DFT results

GaAl₂N₃ [P6₃mc] / HSE03 / computed smallest direct gap: 4.336 eV; vs experiment: GaAl2N3 (alloy, P63mc): band gap = 4.87 eV (film, optical transmittance and reflectance)
Ru₂PdGa₃ [P4/mmm] / r²SCAN / computed band gap: 0.00 eV
NpI₂Br [C2/m] / r2SCAN+rVV10 / formation energy: -1.52 eV per atom
Mg₃Ge₃V₂O₁₂ [R3] / r2SCAN+U / computed band gap: 1.02 eV
Eu₂Ni₂SiC [Immm] / r²SCAN / bulk modulus: 91 GPa
Cs₂AcNp₃O₁₂ [C2/m] / r2SCAN+U / formation energy: -2.92 eV per atom
Cr(NH₃)₂F₃ [C2/m] / r2SCAN+U+rVV10 / computed band gap: 3.53 eV
double perovskite Ba₂ScSbO₆, Ba vacancy (V_Ba) / r2SCAN with HSE06 band edges (remark: further charges may be stable) / zero phonon line (electron capture at charge -1): 4.59 eV / relaxation energy (electron capture at charge -1): 0.90 eV / mean phonon energy (electron capture at charge -1): 55 meV / lower bound on the Huang Rhys factor (electron capture at charge -1): 16.4 / classical barrier to nonradiative capture (electron capture at charge -1): 3.79 eV / emission peak if radiative (electron capture at charge -1): 3.69 eV
BaAuSn [Imm2], (100) face, 9.9-Å-thick slab / r²SCAN / work function: 2.97 eV
V₄GeSiN₂ [P6̄m2] / PET-OMAD-S (machine-learned potential) / formation energy: -0.91 eV per atom
BaMgAsF [P4/nmm], Cr incorporated on the Mg sublattice (Cr_Mg) / r2SCAN with HSE06 band edges / unpaired electrons (charge +2): 2 / unpaired electrons (charge +1): 3 / unpaired electrons (charge 0): 4 / unpaired electrons (charge -1): 5
cubic Ni-I boracite (Ni₃B₇O₁₃I) / r2SCAN+U / sizes of spin moments (with spin-orbit coupling, Ni): 1.69 μB
Sc2CrMoN5 [P63/mmc] / r²SCAN / computed band gap: 0.00 eV
zincblende GeSi [F4̄3m] / HSE06+D3 / volume: 20.7 Å³ per atom
gamma-tungsten trioxide / r²SCAN / electron Frohlich coupling: 1.83 / electron polaron binding: 138 meV / hole Frohlich coupling: 4.58 / hole polaron binding: 363 meV / mean longitudinal polar phonon: 75 meV
Sr₂Ni₄GeSb₃ [P4̄m2] / r²SCAN / interband ε2 (3 eV): 6.8 / interband ε2 (5 eV): 7.2
Ti₂Pt₂GePb [R3m] / r²SCAN (remark: doubtful) / static dielectric constant: 25.4
Pd5BiSe [P4/mmm] / HSE06 / density of states within about 0.4 eV of the Fermi level: 0.457 states/eV per atom
Sr2Pt3ZnAl4 [P-4m2] / r²SCAN / states at Fermi level with spin-orbit coupling: 0.50 per eV per atom
Pd2Ga2O7 [C2/m] / HSE06 / computed band gap: 2.44 eV
Ba4Hf3ZrO12 [P4/mmm] / AK13 / mean electronic relative permittivity: 4.262 / long-wavelength refractive index (mean over directions): 2.064 / birefringence (extraordinary less ordinary index): -0.002
MgAg3Sn2 [Cmcm] / r²SCAN / states at the Fermi level per eV per atom of its element (Ag 4d): 0.041 / states at the Fermi level per eV per atom of its element (Sn 5s): 0.075 / states at the Fermi level per eV per atom of its element (Sn 5p): 0.46
La₂W₂O₉ [P1̄] / r²SCAN / density: 7.47 g/cm³ / energy above competing phases: -24 meV/atom / cohesive energy: 6.83 eV/atom
I-42d AgGaTe2(110) on R-3m CuAlO2(01-12) / r2SCAN+rVV10 / work of separation: 0.54 J/m² / shortest distance across: 2.03 Å / interface dipole: 0.51 eV